Crystal & Space group & Case & Functional & Remark & Result & measured \\
\hline
Mg2ZnSeS2 & Cmc21, No. 36 & at 300 K & r²SCAN & - & lattice thermal conductivity (a) 10 W/(m K); lattice thermal conductivity (b) 11 W/(m K); lattice thermal conductivity (c) 13 W/(m K) & - \\
PbSb2O6-type CaSb2O6 & - & at 300 K & r²SCAN & - & lattice thermal conductivity (a) 17 W/(m K); lattice thermal conductivity (b) 17 W/(m K); lattice thermal conductivity (c) 6.1 W/(m K) & - \\
Y3RuO7 & C2221, No. 20 & at 300 K & r²SCAN & - & lattice thermal conductivity 2.2 W/(m K); isotopically pure lattice thermal conductivity 2.2 W/(m K); lattice thermal conductivity in 100 nm grains 1.8 W/(m K); lattice thermal diffusivity 0.87 mm²/s; isochoric heat capacity 2.52 MJ/(m³ K); heat capacity weighted anharmonic linewidth percent of frequency 6.1 & - \\
DyAsSe & Pnma & at 300 K & r²SCAN & metallic, and in good metals electrons carry most of the heat; the lattice part leaves out scattering by electrons, so may be too high & lattice thermal conductivity (a) 2.8 W/(m K); lattice thermal conductivity (b) 8.0 W/(m K); lattice thermal conductivity (c) 6.8 W/(m K) & - \\
ThFeAsN & P4/nmm, No. 129 & at 300 K & r²SCAN & - & lattice thermal conductivity (a) 20 W/(m K); lattice thermal conductivity (b) 20 W/(m K); lattice thermal conductivity (c) 4.3 W/(m K) & - \\
STAS (Sr3Al3TaSi2O14) & - & at 300 K & r²SCAN & - & lattice thermal conductivity (a) 2.2 W/(m K); lattice thermal conductivity (b) 2.2 W/(m K); lattice thermal conductivity (c) 3.8 W/(m K) & - \\
Zr2Ru3Sb2 & R3m, No. 160 & at 300 K & r²SCAN & - & lattice thermal conductivity (a) 12 W/(m K); lattice thermal conductivity (b) 12 W/(m K); lattice thermal conductivity (c) 10 W/(m K) & - \\
BaSi(PO4)2 & C2/m & at 300 K & r²SCAN & - & lattice thermal conductivity 5.2 W/(m K); isotopically pure lattice thermal conductivity 5.2 W/(m K); lattice thermal conductivity in 100 nm grains 4.3 W/(m K); lattice thermal diffusivity 2.5 mm²/s; isochoric heat capacity 2.06 MJ/(m³ K); heat capacity weighted anharmonic linewidth percent of frequency 1.7 & - \\
Ca2CrNbO6 & P21/c, No. 14 & at 300 K & r²SCAN+U & - & lattice thermal conductivity (a) 7.3 W/(m K); lattice thermal conductivity (b) 6.7 W/(m K); lattice thermal conductivity (c) 7.4 W/(m K) & - \\
Y2PdO4 & Pbca, No. 61 & at 600 K & r²SCAN & - & lattice thermal conductivity (a) 4.6 W/(m K); lattice thermal conductivity (b) 5.5 W/(m K); lattice thermal conductivity (c) 2.4 W/(m K) & - \\
Ag2GaAlO4 & P-3m1, No. 164 & at 600 K & r²SCAN & - & lattice thermal conductivity 12 W/(m K); isotopically pure lattice thermal conductivity 12 W/(m K); lattice thermal conductivity in 100 nm grains 9.3 W/(m K); lattice thermal diffusivity 3.5 mm²/s; isochoric heat capacity 3.35 MJ/(m³ K); heat capacity weighted anharmonic linewidth percent of frequency 2.8 & - \\
Ba3AlSb3 & Cmce, No. 64 & at 600 K & r²SCAN+rVV10 & - & lattice thermal conductivity 0.65 W/(m K); isotopically pure lattice thermal conductivity 0.65 W/(m K); lattice thermal conductivity in 100 nm grains 0.54 W/(m K); lattice thermal diffusivity 0.60 mm²/s; isochoric heat capacity 1.07 MJ/(m³ K); heat capacity weighted anharmonic linewidth percent of frequency 3.3 & - \\
MnGaTeO6 & C2/c & at 600 K & r²SCAN+U & - & lattice thermal conductivity 4.1 W/(m K); isotopically pure lattice thermal conductivity 4.1 W/(m K); lattice thermal conductivity in 100 nm grains 3.4 W/(m K); lattice thermal diffusivity 1.1 mm²/s; isochoric heat capacity 3.55 MJ/(m³ K); heat capacity weighted anharmonic linewidth percent of frequency 3.2 & - \\
Mg2ZnBN3 & P63/mmc & at 600 K & r²SCAN & - & lattice thermal conductivity 14 W/(m K); isotopically pure lattice thermal conductivity 15 W/(m K); lattice thermal conductivity in 100 nm grains 10 W/(m K); lattice thermal diffusivity 4.6 mm²/s; isochoric heat capacity 3.01 MJ/(m³ K); heat capacity weighted anharmonic linewidth percent of frequency 1.6 & - \\
YAlGeO5 & Pbam, No. 55 & at 300 K & r²SCAN & - & lattice thermal conductivity 11 W/(m K); isotopically pure lattice thermal conductivity 11 W/(m K); lattice thermal conductivity in 100 nm grains 6.7 W/(m K); lattice thermal diffusivity 4.0 mm²/s; isochoric heat capacity 2.76 MJ/(m³ K); heat capacity weighted anharmonic linewidth percent of frequency 1.2 & - \\
MgP2O6 & C2/c, No. 15 & at 300 K & r²SCAN & - & lattice thermal conductivity 2.1 W/(m K); isotopically pure lattice thermal conductivity 2.1 W/(m K); lattice thermal conductivity in 100 nm grains 1.9 W/(m K); lattice thermal diffusivity 0.95 mm²/s; isochoric heat capacity 2.19 MJ/(m³ K); heat capacity weighted anharmonic linewidth percent of frequency 2.5 & - \\
melilite-type Dy2Be2GeO7 & - & at 300 K & r²SCAN & - & lattice thermal conductivity (a) 4.9 W/(m K); lattice thermal conductivity (b) 4.9 W/(m K); lattice thermal conductivity (c) 6.2 W/(m K) & - \\
NdCrS3 & Pnma, No. 62 & at 300 K & r²SCAN & - & lattice thermal conductivity 4.9 W/(m K); isotopically pure lattice thermal conductivity 5.0 W/(m K); lattice thermal conductivity in 100 nm grains 3.3 W/(m K); lattice thermal diffusivity 2.5 mm²/s; isochoric heat capacity 1.95 MJ/(m³ K); heat capacity weighted anharmonic linewidth percent of frequency 1.0 & - \\
TiVO4 & C2/m, No. 12 & at 600 K & r²SCAN+U & - & lattice thermal conductivity (a) 4.6 W/(m K); lattice thermal conductivity (b) 5.6 W/(m K); lattice thermal conductivity (c) 3.8 W/(m K) & - \\
Au3SnP7 & P21/m, No. 11 & at 600 K & r²SCAN & - & lattice thermal conductivity 0.74 W/(m K); isotopically pure lattice thermal conductivity 0.74 W/(m K); lattice thermal conductivity in 100 nm grains 0.60 W/(m K); lattice thermal diffusivity 0.36 mm²/s; isochoric heat capacity 2.06 MJ/(m³ K); heat capacity weighted anharmonic linewidth percent of frequency 5.3 & - \\
BaCaCuO3 & C2/m, No. 12 & at 600 K & r²SCAN & - & lattice thermal conductivity (a) 2.3 W/(m K); lattice thermal conductivity (b) 2.7 W/(m K); lattice thermal conductivity (c) 1.7 W/(m K) & - \\
Mg2TeS & R3m, No. 160 & at 300 K & r²SCAN+rVV10 & - & lattice thermal conductivity (a) 13 W/(m K); lattice thermal conductivity (b) 13 W/(m K); lattice thermal conductivity (c) 8.6 W/(m K) & - \\
MgGa4O7 & C2/c, No. 15 & at 300 K & r²SCAN & - & lattice thermal conductivity (a) 6.0 W/(m K); lattice thermal conductivity (b) 4.5 W/(m K); lattice thermal conductivity (c) 8.6 W/(m K) & - \\
Ag2Cr3SbS8 & R-3m, No. 166 & at 300 K & r²SCAN & - & lattice thermal conductivity (a) 4.7 W/(m K); lattice thermal conductivity (b) 4.7 W/(m K); lattice thermal conductivity (c) 4.5 W/(m K) & - \\
Ba2SrTe3 & P-3m1 & at 300 K & r²SCAN+rVV10 & - & lattice thermal conductivity (a) 6.3 W/(m K); lattice thermal conductivity (b) 6.3 W/(m K); lattice thermal conductivity (c) 6.6 W/(m K) & - \\
Gd11Y5O24 & C2, No. 5 & at 600 K & r²SCAN & - & lattice thermal conductivity (a) 4.6 W/(m K); lattice thermal conductivity (b) 4.8 W/(m K); lattice thermal conductivity (c) 4.8 W/(m K) & - \\
AlB2-type ZrB2 & - & at 600 K & r²SCAN & metallic, and in good metals electrons carry most of the heat; by r2SCAN, their part is 140 W/(m K) at 300 K; the lattice part leaves out scattering by electrons, so may be too high & lattice thermal conductivity 38 W/(m K); isotopically pure lattice thermal conductivity 47 W/(m K); lattice thermal conductivity in 100 nm grains 22 W/(m K); lattice thermal diffusivity 11 mm²/s; isochoric heat capacity 3.55 MJ/(m³ K); heat capacity weighted anharmonic linewidth percent of frequency 0.84 & - \\
AgAuGa2O4 & P-6m2, No. 187 & at 300 K & r²SCAN & - & lattice thermal conductivity 20 W/(m K); isotopically pure lattice thermal conductivity 20 W/(m K); lattice thermal conductivity in 100 nm grains 12 W/(m K); lattice thermal diffusivity 7.3 mm²/s; isochoric heat capacity 2.75 MJ/(m³ K); heat capacity weighted anharmonic linewidth percent of frequency 1.4 & - \\
BaAgScS3 & P21/m & at 300 K & r²SCAN & - & lattice thermal conductivity 1.3 W/(m K); isotopically pure lattice thermal conductivity 1.3 W/(m K); lattice thermal conductivity in 100 nm grains 0.96 W/(m K); lattice thermal diffusivity 0.80 mm²/s; isochoric heat capacity 1.66 MJ/(m³ K); heat capacity weighted anharmonic linewidth percent of frequency 5.4 & - \\
Er2Si2O7 & C2/m, No. 12 & at 300 K & r²SCAN & - & lattice thermal conductivity (a) 10 W/(m K); lattice thermal conductivity (b) 6.4 W/(m K); lattice thermal conductivity (c) 8.4 W/(m K) & thermal conductivity = 4.6 W/(m K) (polycrystal, 295 K, steady-state thermoreflectance) \\
Ca2Mo3O8 & P-1 & at 600 K & r²SCAN+U & - & lattice thermal conductivity (a) 3.6 W/(m K); lattice thermal conductivity (b) 5.0 W/(m K); lattice thermal conductivity (c) 3.2 W/(m K) & - \\
CuCo4AlSe8 & F-43m & at 600 K & r²SCAN & - & lattice thermal conductivity 5.4 W/(m K); isotopically pure lattice thermal conductivity 5.4 W/(m K); lattice thermal conductivity in 100 nm grains 3.2 W/(m K); lattice thermal diffusivity 2.4 mm²/s; isochoric heat capacity 2.22 MJ/(m³ K); heat capacity weighted anharmonic linewidth percent of frequency 1.8 & - \\